trigonal LiGeSbTe3 in No. 156 / HSE06 hybrid DFT / calculated smallest direct gap: 1.19 eV
TiRuRhZn in F-43m / r2SCAN meta-GGA / imaginary part of the dielectric constant due to interband transitions at 0.5 eV: 89 / imaginary part of the dielectric constant due to interband transitions at 0.75 eV: 37 / imaginary part of the dielectric constant due to interband transitions at 1 eV: 10 / imaginary part of the dielectric constant due to interband transitions at 1.25 eV: 14 / imaginary part of the dielectric constant due to interband transitions at 1.5 eV: 24 / imaginary part of the dielectric constant due to interband transitions at 2 eV: 20
film of SiO2 on SiGe / dielectric-dependent PBE0 (remark: a learned potential made the glass; this method failed its lab check) / calculated forbidden gap width of the dielectric: 9.830 eV
PtZn4 in I4/m / r2SCAN meta-GGA / spectral width of the indefinite-permittivity range: 0.00 eV / absorptive part ε2 of the interband dielectric function averaged from 800 to 2500 nm: 43
orthorhombic CuSiO3 in No. 51, (001) plane strained biaxially by +1% / HSE06+D3(BJ) (remark: not the ground state; without LO-TO splitting) / highest optical phonon frequency at Γ: 1121 cm⁻¹
NaCl(100)/cubic HfO2(110) interface / r²SCAN+rVV10 / separation work: 0.677 J m⁻² / shortest nearest-neighbour distance across the interface: 2.20 Å / interfacial dipole energy: -0.322 eV
amorphous La0.7Lu0.3O1.5 on 4H-SiC / r²SCAN with hybrid band edges (remark: a learned potential made the glass; this method failed a lab check: barrier for electrons) / electron injection barrier: 0.338 eV
monoclinic MnF2·2H2O in No. 12 / r²SCAN+U+rVV10 / per-atom electron population of the occupied Mn(3d) states: 5.1 / occupied Mn 3d band center relative to the valence band maximum: -1.80 eV / per-atom electron population of the occupied O(2p) states: 5.1 / occupied O 2p band center relative to the valence band maximum: -4.99 eV / per-atom electron population of the occupied H(1s) states: 0.3 / occupied H 1s band center relative to the valence band maximum: -8.10 eV
tetragonal Ir3CrTi4 in No. 123 / r2SCAN meta-GGA / EFG Vzz (Cr): 4.47 ×10²¹ V/m² / quadrupole asymmetry parameter for chromium: 0.00 / abs(CQ) for Cr: 16.2 MHz / highest-frequency Cr NQR line: 8.10 MHz
La2PdGe3 in Imm2 / r2SCAN meta-GGA / volume-normalised absorption cross-section of a small spherical particle in water over 400–700 nm: 14 μm²/μm³ / volume-normalised absorption cross-section of a small spherical particle in water over 700–1350 nm: 6.1 μm²/μm³
tetragonal Pd3MgLa2As4 in No. 115 / r2SCAN meta-GGA / volume-normalised absorption cross-section of a small spherical particle in water over 400–700 nm: 14 μm²/μm³ / volume-normalised absorption cross-section of a small spherical particle in water over 700–1350 nm: 7.7 μm²/μm³
cubic BiRhZr6 in No. 200 / r2SCAN meta-GGA / mean Bader charge on zirconium atoms: 0.63 e / mean Bader charge on rhodium atoms: -2.29 e / mean Bader charge on bismuth atoms: -1.52 e
trigonal ZnO in No. 156 / HSE06 hybrid DFT / calculated minimum direct band gap: 2.319 eV; vs experiment: ZnO (P63mc): band gap = 3.37 eV (300 K)
rhombohedral LaAlO3 in R-3c, -1.2% uniaxial strain along [1-100] / r2SCAN meta-GGA / average volume per atom: 10.9 Å3/atom; vs experiment: unstrained LaAlO3 (R-3c): volume = 10.85 Å³/atom (diffraction)
amorphous Si79Al11Zn10 oxide / r²SCAN+rVV10 (remark: a learned potential made the glass; the cells have voids) / Cahill–Pohl κ_min at room temperature: 1.0 W m-1 K-1 / high-temperature limit of the Cahill-Pohl minimum thermal conductivity: 1.1 W m-1 K-1 / longitudinal sound velocity: 5.48 km s⁻¹ / transverse speed of sound: 3.30 km s⁻¹
C13H17BrN2O in P21 / r²SCAN+rVV10 / distance to the convex hull: 158 meV/atom / E_coh: 4.69 eV/atom / theoretical density: 1.55 g cm⁻³